Simulation summary

CsCd13 intermetallic (Fm-3c, cubic) | r2SCAN | cell volume per atom: 24.2 Å³ per atom
gold tin antimonide AuSnSb (R3m, rhombohedral) | r2SCAN | cell volume per atom: 25.3 Å³ per atom
CsBr2F (P-6m2, hexagonal) | r2SCAN | cell volume per atom: 40.4 Å³ per atom
sodium zinc tin arsenide NaZn4SnAs2 (R-3m, rhombohedral) | r2SCAN | cell volume per atom: 21.2 Å³ per atom
CuScC2N4 (R-3m, rhombohedral) | r2SCAN+D4 | cell volume per atom: 12.8 Å³ per atom
CaN6 (Ccce, orthorhombic) | r2SCAN | cell volume per atom: 13.4 Å³ per atom
LiPt2In intermetallic (I4/mmm, tetragonal) | r2SCAN | cell volume per atom: 15.5 Å³ per atom
rock-salt CsH (Fm-3m, cubic) | r2SCAN+D3(BJ) | cell volume per atom: 31.8 Å³ per atom [measured: volume 32.40 Å³/atom (diffraction)]
A15 CoV3 | r2SCAN | cell volume per atom: 12.3 Å³ per atom
Na2Sc3Au4 intermetallic (I4/mmm, tetragonal) | r2SCAN+rVV10 | cell volume per atom: 21.3 Å³ per atom
PdCoGeSi (P2_1, monoclinic) | PET-OMat-S (machine-learned potential) | cell volume per atom: 13.8 Å³ per atom
antifluorite Ir2P | PBE | cell volume per atom: 14.6 Å³ per atom [measured: volume 14.19 Å³/atom (diffraction)]
calcium mercury oxide CaHgO2 (R-3m, rhombohedral) | r2SCAN+rVV10 | cell volume per atom: 17.0 Å³ per atom
barium tungsten oxide Ba3W2O9 (R-3c, rhombohedral) | PBEsol | cell volume per atom: 14.5 Å³ per atom [measured: volume 14.77 Å³/atom (diffraction)]
silver iodide AgI (F-43m, cubic) | r2SCAN | cell volume per atom: 35.4 Å³ per atom [measured: volume 34.31 Å³/atom (diffraction)]
Sc2BC2 (I4/mmm, tetragonal) | PBE | cell volume per atom: 11.9 Å³ per atom